First-principles data

Hf<sub>2</sub>SnSSe<sub>5</sub> in P3m1, #156, (0001) plane strained biaxially by +1%
functional: HSE06+D3
V/N: 25.9 Å³/atom

4H-SiC
functional: PET-OMat-S (machine-learned potential)
V/N: 10.5 Å³/atom
observed: SiC (R3m): volume 10.36 Å³/atom (diffraction)

Ag<sub>6</sub>SF<sub>5</sub> in C2/m, #12
functional: r2SCAN
V/N: 15.0 Å³/atom

NbZrInAl in P4mm, #99
functional: PET-OMAD-S (machine-learned potential)
V/N: 18.8 Å³/atom

In<sub>2</sub>AsN in P2<sub>1</sub>, #4
functional: r²SCAN+rVV10
V/N: 21.4 Å³/atom

Ag<sub>2</sub>HgF<sub>8</sub> in P4/mcc, #124
functional: r2SCAN
V/N: 15.0 Å³/atom

CGe<sub>2</sub>Si<sub>5</sub> in I-42m, #121
functional: PBEsol
V/N: 17.6 Å³/atom

ZnSiO<sub>3</sub> in Ibam, #72, +1% uniaxial strain parallel to [001]
functional: r2SCAN
V/N: 13.9 Å³/atom
observed: unstrained ZnSiO3 (C2/c): volume 11.05 Å³/atom (diffraction)

Ba<sub>3</sub>Ir<sub>2</sub>O<sub>9</sub> in R-3c, #167
functional: r2SCAN
V/N: 14.6 Å³/atom

Hf<sub>2</sub>PdZn<sub>16</sub> in R3m, #160
functional: r2SCAN
V/N: 14.6 Å³/atom

Zn2InGa2 in I4/mmm
functional: r2SCAN
V/N: 18.7 Å³/atom

CeFe2Al3 in P6/mmm
functional: r2SCAN
remark: not the ground state; doubtful
V/N: 16.9 Å³/atom

Zr<sub>5</sub>Pb<sub>3</sub>S in P6<sub>3</sub>/mcm, #193
functional: r2SCAN
V/N: 21.8 Å³/atom

SmYCo<sub>4</sub> in F-43m, #216
functional: r2SCAN
V/N: 15.6 Å³/atom

Ag2CuSnSe3S in Cm
functional: r²SCAN+rVV10
V/N: 24.1 Å³/atom

MgCd2Zn2O5 in Imm2
functional: r2SCAN
V/N: 13.4 Å³/atom

Pu2O2S in P-3m1, +2.4% uniaxial strain along [0001]
functional: PBEsol
V/N: 16.6 Å³/atom
observed: unstrained Pu2O2S (P-3m1): volume 18.13 Å³/atom (diffraction)

Y<sub>3</sub>RuGe<sub>2</sub> in Pnma, #62
functional: PBEsol
V/N: 22.2 Å³/atom

Na3SeH in Pm-3m
functional: r2SCAN
V/N: 18.2 Å³/atom

CaZn3Al4 in P4/mmm
functional: LDA
V/N: 17.6 Å³/atom

rock-salt GdN
functional: BLYP
V/N: 16.1 Å³/atom
observed: volume 15.62 Å³/atom (diffraction)

CaZnPb<sub>2</sub>As<sub>4</sub> in I-4, #82
functional: r2SCAN
V/N: 30.2 Å³/atom

ordered CuIn<sub>0.5</sub>Ga<sub>0.5</sub>Se<sub>0.5</sub>S<sub>1.5</sub> in Cm, #8
functional: PBEsol
V/N: 20.2 Å³/atom

WMo<sub>2</sub>Te<sub>4</sub>Se<sub>2</sub> in P-6m2, #187
functional: r²SCAN+rVV10
V/N: 24.7 Å³/atom

ordered TaSnS<sub>3.5</sub>Se<sub>0.5</sub> in P3m1, #156, at 1 GPa
functional: r²SCAN+D3(BJ)
V/N: 20.9 Å³/atom

RePd<sub>2</sub> in Cmcm, #63
functional: CHGNet 0.3.0 (machine-learned potential)
V/N: 15.1 Å³/atom

TiHf<sub>2</sub>NbO<sub>8</sub> in Cm, #8, +1.2% uniaxial strain parallel to [001]
functional: r2SCAN
V/N: 13.1 Å³/atom

BaAu<sub>3</sub>Sb in Cmcm, #63
functional: r2SCAN
V/N: 25.6 Å³/atom

BeHg<sub>4</sub>Te<sub>5</sub> in I-4, #82
functional: HSE06
V/N: 32.2 Å³/atom

NiAu<sub>2</sub>Zn in Pmmm, #47
functional: MACE-MPA-0 (machine-learned potential)
V/N: 15.2 Å³/atom

CsAg2Cl3 in Immm
functional: MS1
V/N: 29.5 Å³/atom

MgNbCo2 in P4/mmm
functional: r2SCAN
V/N: 14.5 Å³/atom